Lattice constant a, by material and method

Bi2Ti2O7 (Fd-3m): expt.: 10.379 Å (pyrochlore, neutron diffraction); 10.38 Å (295 K, time-of-flight neutron powder diffraction) | calculated: r2SCAN 10.34 Å
ThNi2H2 (P6/mmm): expt.: 3.87 Å (diffraction) | calculated: r2SCAN 4.319 Å
calcite-type AlBO3: expt.: 4.464 Å (diffraction) | calculated: HSE06 4.46 Å; r2SCAN 4.465 Å; PBEsol 4.478 Å; PBE 4.506 Å
Ce3GaBr3 (Pm-3m): expt.: 6.004 Å (293 K, diffraction) | calculated: PBE 6.026 Å
K3SiF7 (P4/mbm): expt.: 7.74 Å (K3SiF7 type) | calculated: r2SCAN 7.61 Å
rock-salt PbPo: expt.: 6.59 Å (NaCl type, 298 K) | calculated: PBEsol 6.574 Å; HSE06 6.644 Å; r2SCAN 6.667 Å
GdMn6Ge6 (P6/mmm): expt.: 5.242 Å | calculated: PBE+U 5.188 Å
rhombohedral BaTiO3: expt.: 5.654 Å (diffraction); 5.656 Å (rhombohedral, hexagonal axes); 5.655 Å (diffraction); 5.657 Å (diffraction) | calculated: LDA 5.601 Å; PBEsol 5.649 Å; HSE06 5.664 Å; r2SCAN 5.678 Å; PBE 5.748 Å